Simulation summary

When AuI (P42/ncm) is measured, the volume is 32.48 Å³/atom (diffraction). We ran HSE06+D3(BJ) on gold(I) iodide (AuI) (space group Cmme, no. 67) and found that its volume is 31.1 Å³/atom. We ran r²SCAN+U on Mn3Fe2Cr(PO4)6 (space group P1) and found that its volume is 11.8 Å³/atom. When Sr$_{2}$PtGe (space group R3m, no. 160) is calculated with GGA-PBEsol, the volume is 32.9 Å³/atom. We ran r²SCAN on Th$_{2}$CoC (space group Cmcm, no. 63) and found that its volume is 19.8 Å³/atom. We ran r²SCAN on La$_{2}$Rh$_{2}$Sn (space group Immm, no. 71) and found that its volume is 23.5 Å³/atom. When SrCo(SeO4)2 (space group R-3) is calculated with r²SCAN+U, the volume is 12.8 Å³/atom. We ran r²SCAN on Rh$_{2}$CdGe (space group Fm$\bar{3}$m, no. 225) and found that its volume is 15.0 Å³/atom. In the lab, Zn2GeO4 (R-3) shows a volume of 13.41 Å³/atom (diffraction). We ran r²SCAN on willemite-type zinc germanate and found that its volume is 13.3 Å³/atom. When Pu$_{2}$C$_{2}$Br (space group C2/c, no. 15) is calculated with r²SCAN, the volume is 19.2 Å³/atom. We ran GGA-PBEsol on Sr$_{6}$SnO$_{8}$ (space group Fm$\bar{3}$m, no. 225) and found that its volume is 17.0 Å³/atom. We ran r²SCAN on Al$_{2}$(CN$_{2}$)$_{3}$ (space group R$\bar{3}$c, no. 167) and found that its volume is 10.6 Å³/atom. We ran CAM-B3LYP on Cu2AlInO4 (space group R-3m) and found that its volume is 11.9 Å³/atom. We ran SevenNet-0 (machine-learned potential) on lead zinc tungstate (Pb$_{2}$ZnWO$_{6}$) (space group I4/m, no. 87) and found that its volume is 13.4 Å³/atom. When PtWSe$_{4}$ (space group P3m1, no. 156) is calculated with r²SCAN+rVV10, the volume is 21.8 Å³/atom. As measured, SrZrO3 (Pnma) has a volume of 13.79 Å³/atom (diffraction). We ran HSE on strontium zirconate (SrZrO$_{3}$) (space group Imma, no. 74) and found that its volume is 13.8 Å³/atom. When AgCdHgGaTe$_{4}$ (space group I$\bar{4}$, no. 82) is calculated with Hartree-Fock, the volume is 36.4 Å³/atom.